DFT results

Q: What does r2SCAN meta-GGA give for Ba2Pt6AlSi (R-3m, no. 166)?
A: The imaginary part of the interband dielectric function at 3 eV is 12 and the imaginary part of the interband dielectric function at 5 eV is 5.4.

Q: What does revPBE give for 3R-silver indium oxide?
A: The enthalpy of formation is -0.9 eV per atom.

Q: What does HSE06 hybrid DFT give for the (010) surface of Hf2WTiO8 (Cmm2) (10.1 Å film) (remark: doubtful: it includes the strain energy of another functional's geometry)?
A: The surface energy σ is 0.8 J/m².

Task: estimate the r²SCAN+U+rVV10 result for CsHg2MnCl8 (P-1, no. 2).
Answer: E_hull 53 meV per atom, density ρ 4.30 g/cm3 and formation energy with SOC -1.174 eV per atom

Task: estimate the r2SCAN meta-GGA result for EuZn2As2 (P-3m1).
Answer: spontaneous magnetization 0.75 T and spin polarization at the Fermi level 86 %
Experimentally, it has a saturation moment per atom of 1.4 μB (trigonal, single crystal, 2 K, VSM magnetization).

Task: estimate the r2SCAN meta-GGA result for Ti3VC4 (Cmmm, no. 65).
Answer: magnetic moment 0.0 μB/atom

Q: What does r²SCAN+rVV10 give for EuCuScTe3 (Cmcm, no. 63)?
A: The absolute value of eQV_zz/h at the copper nucleus is 2.92 MHz, the frequency of the uppermost Cu NQR line is 1.47 MHz, the principal component of the electric field gradient at the scandium site is -0.67 ×10²¹ V/m², the asymmetry parameter of the electric field gradient at Sc is 0.86, the absolute value of eQV_zz/h at the scandium nucleus is 3.56 MHz and the frequency of the uppermost Sc NQR line is 0.703 MHz.

Task: estimate the GGA-PBEsol result for SrCaYAgSe4 (P2/m, no. 10) (ε_biax = -1.6% in the (001) plane) (remark: doubtful).
Answer: one-third of the trace of the high-frequency dielectric tensor 7.412 and isotropically averaged refractive index n(λ → ∞) 2.723